Laboratory data

composition	volume of the unit cell (experimental) [Å³]
Ho3Fe5O12 (garnet, Ia-3d, Z = 8, 298 K)	1893
Pu2Ni17 (Th2Ni17 type, P63/mmc, Z = 2)	477.3
C14H14CdCl2N2O (P-1, 68 atoms per cell, 293 K, diffraction)	791.7
Gd2S3 (Pnma, Z = 4, 293 K, diffraction)	441.3
HoB4 (P4/mbm, Z = 4, 295 K, powder XRD)	201.3
CrSb (NiAs type, P63/mmc, 4 atoms per cell)	79.5
KZnSb (P63/mmc, Z = 2, diffraction)	187.4
CeSi2Ag2 (I4/mmm, 10 atoms per cell, diffraction)	191.9
Ba2PuPaO6 (cubic, Fm-3m, 40 atoms per cell)	669.5
UPb3 (Pm-3m, 4 atoms per cell, diffraction)	109.4
Na3Sn2ClF6 (R-3c, hexagonal axes, Z = 6, 296 K, X-ray diffraction)	1242
YCu3Rh4O12 (Im-3, 40 atoms per cell, 295 K, synchrotron powder X-ray diffraction)	406.5